First-principles data

| compound | space group | case | method | remark | result | experiment |
|---|---|---|---|---|---|---|
| tetragonal Zn2Ni2La4BC | I4/mmm | - | PBEsol+DMFT | - | electronic heat capacity coefficient γ 16.57 mJ/(mol K²) | - |
| monoclinic Al5Pd13 | C2/m | - | r²SCAN | - | energy above hull 0.0 meV/atom; cohesive energy 4.67 eV/atom; states at Fermi level 0.24 per eV per atom; unenhanced Sommerfeld coefficient 10.3 mJ/(mol K²); density 9.69 g/cm³ | - |
| Ru5NiSi6 | C2/m | +1% uniaxial strain along [010] | PBEsol+DMFT | - | electronic heat capacity coefficient γ 17.21 mJ/(mol K²) | - |
| trigonal VMo3Se3Te5 | P3m1 | at p = 3 GPa | PBEsol+DMFT | - | electronic heat capacity coefficient γ 21.73 mJ/(mol K²) | - |
| Co13Ni3 | Amm2 | - | r²SCAN | - | energy above hull 25 meV/atom; cohesive energy 4.70 eV/atom; states at Fermi level 0.73 per eV per atom; unenhanced Sommerfeld coefficient 27.5 mJ/(mol K²); density 9.20 g/cm³ | - |
| tetragonal AgNiTi | I4mm | - | PBEsol+DMFT | - | electronic heat capacity coefficient γ 3.690 mJ/(mol K²) | - |
| trigonal Sb3Te2 | P-3m1 | - | r²SCAN+rVV10, quasi-harmonic to first order, at constant pressure, with the electrons' part, if any | - | heat capacity at constant pressure at 300 K by r2SCAN 124.5 J/(mol K) | - |
| orthorhombic Au6La5Ca | Immm | - | r²SCAN | - | energy above hull 50 meV/atom; cohesive energy 4.37 eV/atom; states at Fermi level 0.76 per eV per atom; unenhanced Sommerfeld coefficient 21.6 mJ/(mol K²); density 10.05 g/cm³; formation energy with spin-orbit coupling -0.861 eV/atom | - |
| AgCuRuO4 | Imma | - | r²SCAN | - | energy above hull 33 meV/atom; cohesive energy 4.26 eV/atom; states at Fermi level 0.02 per eV per atom; unenhanced Sommerfeld coefficient 0.35 mJ/(mol K²); density 6.60 g/cm³ | - |
| tetragonal ordered Cd0.8Zn0.2O | I4 | - | r²SCAN | - | vibrational entropy (50 K) 4.8 J/(mol K); vibrational entropy (100 K) 16.8 J/(mol K); vibrational entropy (200 K) 39.0 J/(mol K); vibrational entropy (298 K) 55.6 J/(mol K); vibrational entropy (600 K) 88.2 J/(mol K); vibrational entropy (1000 K) 113.2 J/(mol K) | - |
| monoclinic Cu16LuLa7O32 | C2 | element: Lu | harmonic phonons (r²SCAN, with PBEsol+U's Born charges) | - | ratio of the lowest phonon gap's upper edge to its lower (1 if there is no gap) by r2SCAN 1; zero-point energy by r2SCAN 61.0 meV per atom; vibrational entropy at 298 K by r2SCAN 1148 J/(mol K); harmonic heat capacity at 298 K by r2SCAN 1109 J/(mol K); mean frequency of Lu's vibrations by r2SCAN 118 cm⁻¹; mean force constant of Lu by r2SCAN 165 N/m | - |
| orthorhombic GdK2F5 | Pnma | - | r²SCAN | - | vibrational entropy (50 K) 22.4 J/(mol K); vibrational entropy (100 K) 75.2 J/(mol K); vibrational entropy (200 K) 169.6 J/(mol K); vibrational entropy (298 K) 239.2 J/(mol K); vibrational entropy (600 K) 371.2 J/(mol K); vibrational entropy (1000 K) 471.2 J/(mol K) | - |
| tetragonal Al4Ru5Hf | P4/mmm | - | r²SCAN | - | energy above hull 31 meV/atom; cohesive energy 5.94 eV/atom; states at Fermi level 0.70 per eV per atom; unenhanced Sommerfeld coefficient 16.4 mJ/(mol K²); density 9.37 g/cm³; formation energy with spin-orbit coupling -0.721 eV/atom | - |
| rhombohedral PtBaSi2 | R-3m | - | r²SCAN | - | energy above hull 39 meV/atom; cohesive energy 5.04 eV/atom; states at Fermi level 0.32 per eV per atom; unenhanced Sommerfeld coefficient 3.04 mJ/(mol K²); density 7.21 g/cm³; formation energy with spin-orbit coupling -0.774 eV/atom | - |
| rocksalt CdSe | - | temperature: 300 | PET-MAD, anharmonic (SCPH), at 300 K, on a structure that the potential relaxed and DFT didn't | - | volume at 300 K by SCPH in a learned potential 23.39 Å³ per atom; vibrational entropy at 300 K by SCPH in a learned potential 91.0 J/(mol K) | CdSe (P63mc): volume = 28.05 Å³/atom (diffraction), standard entropy = 80.3 J/(mol K) (298 K) |
| monoclinic Au2IrMg8 | C2/m | - | r²SCAN | - | energy above hull 28 meV/atom; cohesive energy 2.91 eV/atom; states at Fermi level 0.35 per eV per atom; unenhanced Sommerfeld coefficient 9.0 mJ/(mol K²); density 6.23 g/cm³; formation energy with spin-orbit coupling -0.401 eV/atom | - |
| Rb2UWSb2O12 | C2/m | element: Rb | r²SCAN, harmonic, at constant volume | - | harmonic heat capacity at 298 K by r2SCAN 349 J/(mol K) | - |
| NiCoMnF6 | P42nm | - | r²SCAN+U | - | vibrational entropy (50 K) 12.6 J/(mol K); vibrational entropy (100 K) 54.0 J/(mol K); vibrational entropy (200 K) 143.1 J/(mol K); vibrational entropy (298 K) 214.2 J/(mol K); vibrational entropy (600 K) 358.2 J/(mol K); vibrational entropy (1000 K) 469.8 J/(mol K) | - |
| tetragonal MoB | I41/amd | - | r²SCAN | - | heat capacity at constant pressure at 300 K 37.6 J/(mol K); specific heat at 300 K 0.353 J/(g K); electrons part of heat capacity 0.4 J/(mol K) | heat capacity = 39.4 J/(mol K) (polycrystal, 298.16 K, drop calorimetry) |
| triclinic Mo2Cr2Te5 | P-1 | - | PET-OMat, harmonic, at constant volume, on a structure that the potential relaxed and DFT didn't | - | harmonic heat capacity at 298 K by a learned potential 215.1 J/(mol K) | - |
| orthorhombic Rh2Y2La | Cmcm | - | r²SCAN | - | energy above hull 64 meV/atom; cohesive energy 5.29 eV/atom; states at Fermi level 0.68 per eV per atom; unenhanced Sommerfeld coefficient 8.00 mJ/(mol K²); density 6.81 g/cm³ | - |
| a-Fe72B19Ti9 | - | - | r²SCAN | a learned potential made the glass | vibrational entropy at 300 K 3.07 k_B per atom; zero-point energy 47.7 meV/atom | - |
| tetragonal Ru2LaSrSi2 | P4mm | - | PBEsol+DMFT | - | electronic heat capacity coefficient γ 9.942 mJ/(mol K²) | - |
| orthorhombic SnLa2N | Cccm | - | r²SCAN+rVV10 | - | energy above hull 136 meV/atom; cohesive energy 5.31 eV/atom; states at Fermi level 0.38 per eV per atom; unenhanced Sommerfeld coefficient 3.56 mJ/(mol K²); density 5.97 g/cm³; formation energy with spin-orbit coupling -1.136 eV/atom | - |